SrNa5Br7 (No. 63) by r2SCAN+rVV10 → mean Bader effective charge Q_B of Na 0.87 e, mean Bader effective charge Q_B of Sr 1.61 e, mean Bader effective charge Q_B of Br -0.85 e
Rh5FeSc2B2 (No. 127) by r²SCAN → mean atomic volume 13 Å^3/atom [measured: volume = 13.13 Å³/atom (diffraction)]
glassy silicon aluminum oxynitride (Al/(Si+Al) = 0.47, N/(N+O) = 0.29) by r2SCAN+rVV10 (remark: a learned potential made the glass) → mass density (ρ) 2.911 g/cm3, Young's modulus 143.968 GPa, mean cation coordination number 4.157, mean nearest-neighbour bond distance 1.754 Å, energy of formation ΔE_f -2.452 eV per atom
tetragonal In(101)/tetragonal BaTiO3(100) stack by r2SCAN+rVV10 → shortest nearest-neighbor distance across the interface 2.36 Å, interfacial dipole shift -0.225 eV
GaAgSiSe4 (No. 82), N_Se by DD-RSH-CAM → trap level E_t − E_v (0/-) 0.54 eV, trap depth E_c − E_t (0/-) 2.56 eV
BiGa4In (No. 216) by r²SCAN → interband contribution to ε_2 at 0.5 eV 211, interband contribution to ε_2 at 0.75 eV 132, interband contribution to ε_2 at 1 eV 81, interband contribution to ε_2 at 1.25 eV 58, interband contribution to ε_2 at 1.5 eV 44, interband contribution to ε_2 at 2 eV 18
La4Sb2N2S (No. 12) by r2SCAN+rVV10 → electric field gradient V_zz at Sb 47.1 ×10²¹ V/m², EFG asymmetry parameter η at the Sb site 0.06, absolute value of the nuclear quadrupole coupling constant of antimony 618 MHz, highest Sb NQR frequency 185 MHz, electric field gradient V_zz at N -1.27 ×10²¹ V/m², EFG asymmetry parameter η at the N site 0.83
Nd2NiO4 (Cmce) by r2SCAN+U → K_0 154 GPa